Simulation summary

compound & space group & case & theory & remark & result & measured \\
\hline
ScIr4Ge2 & P42/mnm & - & r2SCAN & - & PDOS(EF) of scandium 3d orbitals per eV per atom of Sc 0.29; PDOS(EF) of iridium 5d orbitals per eV per atom of Ir 0.61; PDOS(EF) of germanium 4s orbitals per eV per atom of Ge 0.025; PDOS(EF) of germanium 4p orbitals per eV per atom of Ge 0.13 & - \\
fluorite-type cobalt disilicide & No. 225 & - & LDA & - & average DOS within approximately ±0.2 eV of the Fermi level 0.335 states/eV per atom; average Fermi velocity 7.649 10⁵ m/s & - \\
FeScIn2O6 & R3 & at 600 K & r2SCAN+U & - & cubic force at classical thermal amplitudes (% of harmonic) 22; 4ph percentage of the scattering rate of heat-carrying modes 8; wave-like tunneling share of κL in percent 11 & - \\
UHBrCl & No. 160 & - & HSE06 & - & calculated electronic band gap of a single layer 2.46 eV & - \\
Mg₂ScAl₃O₈ & No. 166 & - & OFR2 & - & E_f -3.1 eV per atom & - \\
BaTe₃ (barium tritelluride) & No. 113 & oxygen substitutional on tellurium, 4e site, x = 0.2, y = 0.7, z = 0.5, in the growth limit that most favours the defect & r2SCAN+rVV10 with HSE06 band edges & further charges may be stable & formation energy in the +2 charge state with the Fermi level at the valence band maximum 1.10 eV; formation energy in the 0 charge state with the Fermi level at the valence band maximum 1.45 eV; formation energy in the -1 charge state with the Fermi level at the valence band maximum 2.69 eV; formation energy in the -2 charge state with the Fermi level at the valence band maximum 3.66 eV & - \\
Cu₄PtAl₅ & No. 123 & cell parameters taken from Ir₄PtAl₅ & HSE06 & - & calculated electronic band gap 0.0 eV & - \\
NbCo₂Fe & No. 123 & - & rVV10 & not the ground state & MAE per unit volume (positive for easy-axis anisotropy) 0.108 MJ/m³; orbital moment of the most magnetic element 0.064 μ_B; polycrystalline Poisson's ratio ν (Hill average) 0.332; longitudinal wave velocity of the polycrystalline aggregate 5.826 km s⁻¹; transverse wave speed cT in a polycrystalline solid 2.923 km s⁻¹; Debye temperature from elastic constants 414.2 K & - \\
TiVO₄ & No. 44 & - & PBEsol & - & net spin moment 0.2 μB/atom & - \\
Hf₂SnF₁₁ & No. 72 & - & r2SCAN & - & electric field gradient Vzz at Hf -13.8 ×10²¹ V/m²; EFG asymmetry parameter η at the Hf site 0.53; Hf NQCC (absolute value) 1124 MHz; maximum hafnium nuclear quadrupole resonance (NQR) frequency 234 MHz; electric field gradient Vzz at Sn 3.72 ×10²¹ V/m²; EFG asymmetry parameter η at the Sn site 0.16 & - \\
Li₂NaTa₃O₉ & No. 164 & - & r2SCAN & - & softest optical mode frequency at q = 0 (negative if unstable) -123.4 cm-1; relative permittivity εr (electronic contribution, averaged over directions) 4.592; long-wavelength index of refraction (isotropic average) 2.143; birefringence (ne − no) -0.010 & - \\
V₂WCr₃ & No. 65 & - & r2SCAN & - & volume-specific absorption cross-section σ_abs/V of a small sphere in H₂O (400–700 nm) 7.2 μm²/μm³; volume-specific absorption cross-section σ_abs/V of a small sphere in H₂O (700–1350 nm) 5.1 μm²/μm³ & - \\
zinc aluminate spinel & No. 227 & - & HSE06 with spin-orbit coupling & - & minimum direct gap minus fundamental gap from HSE06 with spin-orbit coupling 0.00 eV; HSE06 band gap reduction due to spin-orbit coupling 0.01 eV & - \\
C₉H₁₄N₄O₃ & No. 7 & - & r2SCAN+rVV10 & - & first-neighbor distance r(C–H) 1.08 Å; first-neighbor distance r(C–O) 1.22 Å; dNN(N–N) 1.30 Å; first-neighbor distance r(C–N) 1.34 Å & - \\
ScPdZn & Cmcm & (010) surface & r2SCAN & - & surface energy per unit area 1.5 J/m² & - \\
chalcopyrite silver aluminum sulfide & - & (110) plane strained biaxially by +1.2% & PET-OMat-S (machine-learned potential) & - & softest optical mode frequency at q = 0 (negative if unstable) 35.55 cm-1 & - \\
Y₆AlGaCN & No. 216 & - & MACE-MPA-0 (machine-learned potential) & - & E_f -0.7 eV per atom & - \\
Pt (platinum) & No. 166 & - & LDA (VWN) & - & calculated electronic band gap 0.0 eV & Pt (Fm-3m): band gap 0 eV (a metal, no gap) \\
ordered TiGe₀.₂₅Si₁.₇₅ & No. 2 & - & r2SCAN & - & PDOS(EF) of titanium 3d orbitals per eV per atom of Ti 0.50; PDOS(EF) of germanium 4s orbitals per eV per atom of Ge 0.006; PDOS(EF) of germanium 4p orbitals per eV per atom of Ge 0.059; PDOS(EF) of silicon 3p orbitals per eV per atom of Si 0.069 & - \\
Ba₃Ti₂O₇ & No. 42 & tantalum substitutional on titanium, growth conditions most conducive to defect formation & r2SCAN with HSE06 band edges & further charges may be stable & E_form (EF at midgap) -1.43 eV & - \\
Ta2AuAl & P4mm & (110) surface, 10.1 Å film & r2SCAN+SOC & - & E_vac − EF 4.5 eV & - \\
SrCoZn₂Ga & No. 123 & - & r2SCAN & - & CIELAB lightness L* 77; color coordinate a* 1; CIELAB yellow-blue coordinate b* 2; C* 2 & - \\
La₅AgSn₂ & No. 139 & - & HSE06 & - & average DOS within approximately ±0.4 eV of the Fermi level 0.882 states/eV per atom & - \\
NaCuTiSe3 & P21/m & - & r2SCAN & - & me*[010] 0.44 m0; effective electron mass in the a direction 1.1 m0; effective mass of electrons along the ab-plane normal 7.1 m0 & - \\